Compound	Symmetry	System	Functional	K_0 [GPa]	observed
GdLuAu2Si2	P-6m2	-	r²SCAN	105	-
LuNi2Al3	P6/mmm	-	PBE	117	-
Li4Mg3O5	R-3m	-	r²SCAN	125	-
HfAl2	P6/mmm	-	PBEsol	117	-
TiTaGe2	P4/mmm	-	PBEsol	143	-
PtAl2I2	P-3m1	-	r²SCAN+rVV10	32	-
Y2Co2IrB6	Cmmm	-	r²SCAN	217	-
antiperovskite La3AlN	-	-	r²SCAN	69	-
ordered Cs0.25Rb0.75I	Pm-3m	-	PET-OMAD-S (machine-learned potential)	9	-
TiFeSi	P-62m	no spin	PBE	189	-
LiMgAlH6	P321	-	r²SCAN	48	-
Ge2SiC	P-4m2	-3% biaxial strain in the (001) plane	PBEsol	130	-
Rb2Tl2In	P1	-	r²SCAN+rVV10	18	-
wurtzite boron phosphide	-	-	PBEsol	170	BP (cubic zinc-blende, F-43m): bulk modulus = 179 GPa (single crystal, 300 K, single-crystal synchrotron XRD in diamond anvil cell)
YMgAu2	Fm-3m	-	r²SCAN	92	-
VW3N4	P-6m2	-	PBEsol	390	-
WMoCSi	Pmm2	-	PBEsol	265	-
SiGe	Imm2	-	PBEsol	74	-
Hg2UO4	P2/m	-	r²SCAN+rVV10	45	-
HfTaVC2	R3m	-	r²SCAN	224	-
Na2InGaTe4	I-4	-	r²SCAN	22	-
PbSnS2	R-3m	-	PBEsol	60	-
EuCuP	I41md	-	r²SCAN	82	-
ScAuO2	P63/mmc	-	PBEsol	150	-